First-principles data

At the r2SCAN+rVV10 level, CsPt2S3 (R-3m, #166) shows a V/N of 25 Å3/atom. According to rigid-ion Morse (force field), rhombohedral BaTiO3 (R3m) (-3% uniaxial strain along [0001]) (remark: doubtful) has a V/N of 13 Å3/atom. In the lab, unstrained BaTiO3 (R3m) shows a volume of 12.85 Å³/atom (diffraction). At the EAM (force field) level, body-centered cubic Mo shows a V/N of 16 Å3/atom. In experiments on it, the volume is 15.58 Å³/atom (diffraction). According to PBEsol, MoTiN2 (R3m, #160) has a V/N of 12 Å3/atom.